r2SCAN gives tetragonal NiPt3 (I4/mmm, No. 139) a log moment slope with log volume of 1.60 and a hydrostatic bulk modulus of 247 GPa. r2SCAN+rVV10 gives tetragonal La2CuBi4 (P-4m2, No. 115) a permittivity at 633 nm (ε1) of 4.0 and a permittivity at 633 nm (ε2) of 11. r2SCAN+rVV10 shifted to the HSE06 gap gives monoclinic TlTaS4 (C2/c, No. 15) a refractive index at 589 nm (along b) of 2.74, a refractive index at 589 nm (at 4° from a) of 3.20 and a refractive index at 589 nm (nearly perpendicular to the ab plane) of 3.91. PBEsol predicts that orthorhombic RbAlS2 (Immm, No. 71) has a theoretical band gap of 2.94 eV. r2SCAN gives trigonal Hf4CNS2 (P-3m1, No. 164) a states at the Fermi level per eV per atom of its element (Hf 5d) of 0.55, a states at the Fermi level per eV per atom of its element (C 2p) of 0.056, a states at the Fermi level per eV per atom of its element (N 2p) of 0.075 and a states at the Fermi level per eV per atom of its element (S 3p) of 0.064. r2SCAN gives YNb2Pd9 (I4/mmm) a colour CIELAB (L*) of 80, a colour CIELAB (a*) of -1, a colour CIELAB (b*) of -1 and a colour CIELAB (C*) of 1. r2SCAN+rVV10 predicts that Ba3Sb2O (Pbam) has a hole mass (along c) of 0.43 m_e, a hole mass (along a) of 1.5 m_e and a hole mass (along b) of 2.1 m_e. r2SCAN predicts that La3Pd2PtIn3 (P-62m) has a mean interband ε2 from 800 to 2500 nm of 30. PBEsol gives barium-site strontium in hexagonal BaPt2In (P63/mmc, No. 194) (substitution level 1/8) a substitution energy of 0.05 eV. r2SCAN gives LaSc7 (Fm-3m) a plasma frequency of 2.03 eV, a rms Fermi velocity of 1.67 ×10⁵ m/s and a resistivity times mean free path of 21.6 ×10⁻¹⁶ Ω m². r2SCAN+rVV10 gives tetragonal La7Bi3N2 (I4/mmm, No. 139) a reflectance (450 nm) of 37 %, a reflectance (550 nm) of 33 %, a reflectance (633 nm) of 27 % and a reflectance (650 nm) of 26 %. EAM (force field) gives cubic W (Pm-3n, No. 223) a volume of 15.2 Å³/atom. When it is measured, the volume is 16.42 Å³/atom (diffraction). r2SCAN0 predicts that zinc-blende HgSe (F-43m, No. 216) (remark: without LO-TO splitting) has a highest zone-center phonon of 118 cm-1. Measurements on HgSe (F-43m) find a highest zone-centre phonon of 133 cm⁻¹ (90 K, Raman scattering). r2SCAN predicts that orthorhombic La2Pd9In (Cmmm, No. 65) has a formation energy of -0.69 eV/atom. PBEsol gives tetragonal LiNaGa2S4 (I-4, No. 82) a theoretical band gap of 2.83 eV. r2SCAN gives AgInGa2 (P21/m) a states at the Fermi level per eV per atom of its element (Ag 4d) of 0.067, a states at the Fermi level per eV per atom of its element (In 5s) of 0.13, a states at the Fermi level per eV per atom of its element (In 5p) of 0.28, a states at the Fermi level per eV per atom of its element (Ga 4s) of 0.11 and a states at the Fermi level per eV per atom of its element (Ga 4p) of 0.31.